Calculated properties

r²SCAN gives WCo4Al3 in I4/mmm (in the WRu4Al3 lattice) a lowest Γ-point phonon frequency excluding acoustic modes (imaginary reported as negative) of 150.7 cm⁻¹.
Experimentally, CdGeAs2 (I-42d) has a thermal conductivity of 4.8 W/(m K) (chalcopyrite, 300 K), a thermal conductivity of 4.18 W/(m K) (single crystal, in the basal plane) and a thermal conductivity of 4 W/(m K) (polycrystal, 300 K). r²SCAN predicts that chalcopyrite cadmium germanium diarsenide has a lowest Γ-point phonon frequency excluding acoustic modes (imaginary reported as negative) of 46.66 cm⁻¹, a directionally averaged lattice thermal conductivity κL at 300 K of 7.480 W/(m K), an in-plane (⊥ c) lattice thermal conductivity at 300 K of 7.399 W/(m K), a c-axis component of the lattice thermal conductivity tensor at 300 K of 7.642 W/(m K) and a κl,avg (300 K, no isotope scattering) of 7.573 W/(m K).
r²SCAN predicts that Li3MoO3F3 in R3 (+2% biaxial strain parallel to (0001), zero out-of-plane strain) has a lowest Γ-point phonon frequency excluding acoustic modes (imaginary reported as negative) of 151.2 cm⁻¹, an average high-frequency dielectric constant of 2.788, a directionally averaged long-wavelength refractive index of 1.670 and a ne − no of -0.130.
r²SCAN gives NbCuNi6 in Cmmm (-3% biaxial strain in the (001) plane, other dimensions held) a lowest Γ-point phonon frequency excluding acoustic modes (imaginary reported as negative) of 108.8 cm⁻¹.
HSE06 predicts that Au2ZnSiS4 in Pmn2_1 ((001) biaxial strain, ε = -1.2%) has a lowest Γ-point phonon frequency excluding acoustic modes (imaginary reported as negative) of -30.43 cm⁻¹.
PBEsol gives Lu2PdAg in P4/mmm (+1% uniaxial strain along [110]) a lowest Γ-point phonon frequency excluding acoustic modes (imaginary reported as negative) of 67.51 cm⁻¹.
PBEsol predicts that Ga4SnSb2Te in I-42m has a lowest Γ-point phonon frequency excluding acoustic modes (imaginary reported as negative) of 47.80 cm⁻¹.
r²SCAN predicts that MgCu2SiS2Se2 in Fmm2 has a lowest Γ-point phonon frequency excluding acoustic modes (imaginary reported as negative) of 67.41 cm⁻¹, an average high-frequency dielectric constant of 6.589 and a directionally averaged long-wavelength refractive index of 2.567.